Comparing methods with experiment: formation energy

### CsI3 (Pnma)
| source | value | notes |
|---|---|---|
| DFT (PBE) | -1.002 eV/atom | calculated |
| PET-OMAD-S+D3(BJ) (machine-learned potential) | -1.249 eV/atom | calculated |
| r²SCAN+rVV10 | -0.955 eV/atom | calculated |
| DFT (r2SCAN) | -1.137 eV/atom | calculated |
| DFT (PBEsol) | -1.083 eV/atom | calculated |
| expt. | -361 kJ/mol, or -0.935 eV/atom | formation enthalpy, orthorhombic |
| expt. | -361.9 kJ/mol, or -0.9377 eV/atom | formation enthalpy, 298.15 K, National Bureau of Standards evaluation of measurements |

### MgPt7 (Fm-3m)
| source | value | notes |
|---|---|---|
| PET-OMat-S (machine-learned potential) | -0.33 eV/atom | calculated |
| DFT (r2SCAN) | -0.348 eV/atom | calculated |
| DFT (PBEsol) | -0.328 eV/atom | calculated |
| DFT (PBE) | -0.325 eV/atom | calculated |
| the RPA on formation and cohesion (on r²SCAN's orbitals) | -0.34 eV/atom | calculated |
| expt. | -211.2 kJ/mol, or -0.2736 eV/atom | formation enthalpy, powder, 298 K, solution calorimetry in liquid tin |

### Cs2NpO2Cl4 (C2/m)
| source | value | notes |
|---|---|---|
| r²SCAN+rVV10 | -2.489 eV/atom | calculated |
| r²SCAN+U | -2.374 eV/atom | calculated |
| expt. | -2056.1 kJ/mol, or -2.3678 eV/atom | formation enthalpy, 298.15 K |

### gamma-Ca2SiO4 (Pnma)
| source | value | notes |
|---|---|---|
| hybrid DFT (HSE06) | -3.173 eV/atom | calculated |
| DFT (r2SCAN) | -3.327 eV/atom | calculated |
| PBE0 | -3.189 eV/atom | calculated |
| DFT (PBEsol) | -3.174 eV/atom | calculated |
| DFT (LDA) | -3.507 eV/atom | calculated |
| expt. | -539 kcal/mol, or -3.339 eV/atom | formation enthalpy, γ, single crystal, 298 K |
| expt. | -554 kcal/mol, or -3.432 eV/atom | formation enthalpy, Ca-olivine |
| expt. | -546.2 kcal/mol, or -3.384 eV/atom | formation enthalpy, γ, 298 K |

### K2Si4O9 (P-1)
| source | value | notes |
|---|---|---|
| DFT (r2SCAN) | -2.861 eV/atom | calculated |
| hybrid DFT (HSE06) | -2.755 eV/atom | calculated |
| expt. | -4315.8 kJ/mol, or -2.982 eV/atom | formation enthalpy, triclinic, 298 K |

### KAuCl4 (P21/c)
| source | value | notes |
|---|---|---|
| hybrid DFT (HSE06) | -0.999 eV/atom | calculated |
| DFT (PBE) | -0.963 eV/atom | calculated |
| DFT (r2SCAN) | -1.125 eV/atom | calculated |
| DFT (LDA) | -1.1 eV/atom | calculated |
| r²SCAN+rVV10 | -1.166 eV/atom | calculated |
| expt. | -609 kJ/mol, or -1.052 eV/atom | formation enthalpy, isoperibol solution calorimetry |

### CsCl-type LiHg (Pm-3m)
| source | value | notes |
|---|---|---|
| DFT (LDA) | -0.47 eV/atom | calculated |
| DFT (PBEsol) | -0.431 eV/atom | calculated |
| DFT (PBE) | -0.388 eV/atom | calculated |
| LAK | -0.151 eV/atom | calculated |
| DFT (r2SCAN) | -0.379 eV/atom | calculated |
| expt. | -88 kJ/mol, or -0.456 eV/atom | formation enthalpy |
| expt. | -20.8 kcal/mol, or -0.451 eV/atom | formation enthalpy |

### rock-salt EuSe
| source | value | notes |
|---|---|---|
| PBE0 | -2.262 eV/atom | calculated |
| AM05 | -2.039 eV/atom | calculated |
| DFT (PBEsol) | -2.086 eV/atom | calculated |
| r²SCAN0 | -2.438 eV/atom | calculated |
| DFT (LDA) | -2.126 eV/atom | calculated |
| expt. | -392.5 kJ/mol, or -2.034 eV/atom | formation enthalpy |
| expt. | -450.4 kJ/mol, or -2.334 eV/atom | formation enthalpy, 298.15 K, derived from mean atomisation enthalpy, Knudsen effusion mass spectrometry |

### monoclinic FeAsO4 (P21/c)
| source | value | notes |
|---|---|---|
| DFT (r2SCAN) | -1.46 eV/atom | calculated |
| hybrid DFT (HSE06) | -1.47 eV/atom | calculated |
| r²SCAN+rVV10 | -1.498 eV/atom | calculated |
| r²SCAN+U | -1.54 eV/atom | calculated |
| expt. | -899 kJ/mol, or -1.553 eV/atom | formation enthalpy, 298.15 K, calorimetry |

### β-Cu2Se
| source | value | notes |
|---|---|---|
| hybrid DFT (HSE06) | -0.204 eV/atom | calculated |
| AM05 | 0.15 eV/atom | calculated |
| DFT (PBE) | 0.012 eV/atom | calculated |
| expt. | -55 kJ/mol, or -0.19 eV/atom | formation enthalpy, α cubic |

### UB2O6 (C2/c)
| source | value | notes |
|---|---|---|
| r²SCAN+U | -2.9 eV/atom | calculated |
| DFT (PBEsol) | -2.697 eV/atom | calculated |
| HSE06+D3 | -2.825 eV/atom | calculated |
| DFT (r2SCAN) | -2.876 eV/atom | calculated |
| r²SCAN+D4 | -2.889 eV/atom | calculated |
| expt. | -2543 kJ/mol, or -2.928 eV/atom | formation enthalpy, 298.15 K, reaction calorimetry |

### NiB (Cmcm)
| source | value | notes |
|---|---|---|
| vdW-DF-cx | -0.274 eV/atom | calculated |
| BEEF-vdW | -0.21 eV/atom | calculated |
| RPA, on the r²SCAN structure | -0.16 eV/atom | calculated |
| DFT (PBE) | -0.243 eV/atom | calculated |
| DFT (LDA) | -0.309 eV/atom | calculated |
| expt. | -46 kJ/mol, or -0.2384 eV/atom | formation enthalpy, quoted from thermochemical reference data |
| expt. | -46.4 kJ/mol, or -0.24 eV/atom | formation enthalpy, orthorhombic, 298 K |